Computed values

When CuAg2OsO4 (space group P2/m) is calculated with MACE-MPA-0 (machine-learned potential) (remark: doubtful: it relaxed to a cell whose proportions differ from the given one's by over 8%), the V/N is 13.4 Å3/atom.

We ran r2SCAN+rVV10 on C11H18N4O2S2 (space group P-1) and found that its V/N is 8.8 Å3/atom.

When CsRhF4 (space group P-1) is calculated with r2SCAN, the V/N is 18.3 Å3/atom.

We ran r2SCAN+rVV10 on C14H14O7Zn (space group P21) and found that its V/N is 9.2 Å3/atom.

We ran r2SCAN on Nb5Ta5Si6 (space group Cm) and found that its V/N is 15.9 Å3/atom.

When KLi2SbS4 (space group I-42m) is calculated with MACE-MPA-0 (machine-learned potential), the V/N is 25.0 Å3/atom.

We ran r2SCAN on BO (space group P21/c) and found that its V/N is 10.5 Å3/atom.

We ran PBEsol on Al4BaO7 (space group C2/c) and found that its V/N is 13.8 Å3/atom.

Measurements on unstrained Si (Fd-3m) find a volume of 20.02 Å³/atom (diffraction). We ran r2SCAN on Si (space group Pm-3m) (+0.75% biaxial strain in the (001) plane) (remark: doubtful: the k-mesh, or the interpolation on it, may be too coarse) and found that its V/N is 16.3 Å3/atom.

When C14H13F2N3O2S (space group P-1) is calculated with r2SCAN+rVV10, the V/N is 9.5 Å3/atom.

When MnCaBa2N4 (space group Pbca) is calculated with r2SCAN, the V/N is 17.6 Å3/atom.

As measured, In (I4/mmm) has a volume of 26.14 Å³/atom (diffraction). When face-centered tetragonal In is calculated with PET-OMAD-S (machine-learned potential) (remark: doubtful), the V/N is 25.6 Å3/atom.

When C40H20F10O6 (space group P-1) is calculated with r2SCAN+rVV10, the V/N is 10.1 Å3/atom.

As measured, ZnGeN2 (Pna21) has a volume of 11.40 Å³/atom (diffraction). We ran r2SCAN on orthorhombic ZnGeN2 (space group Pna21) and found that its V/N is 11.4 Å3/atom.

When Ni2P (P-62m) is measured, the volume is 11.17 Å³/atom (diffraction). We ran HSE06 on Ni2P (space group Fm-3m) and found that its V/N is 11.6 Å3/atom.

When HgLiFrTe2 (space group I-4m2) is calculated with SCAN, the V/N is 34.3 Å3/atom.

When RuNi2Al3 (space group P4/mmm) is calculated with PBEsol, the V/N is 12.3 Å3/atom.

We ran OFR2 on WNbMo3 (space group R3m) and found that its V/N is 15.9 Å3/atom.

When HgMgSe2 (space group C2/m) is calculated with r2SCAN-L, the V/N is 25.5 Å3/atom.

We ran r2SCAN+rVV10 on C14H9Cl2N3O3S (space group P-1) and found that its V/N is 11.2 Å3/atom.

When VAl2Cl8 (space group C2/c) is calculated with r2SCAN+U+rVV10, the V/N is 25.1 Å3/atom.

We ran r2SCAN on IrLa2Ca2 (space group P4/mmm) and found that its V/N is 37.0 Å3/atom.

We ran MS-B86bl on TaRuPt4 (space group F-43m) and found that its V/N is 15.8 Å3/atom.

We ran r2SCAN on Ga2In5Sb3As4 (space group R3m) and found that its V/N is 29.6 Å3/atom.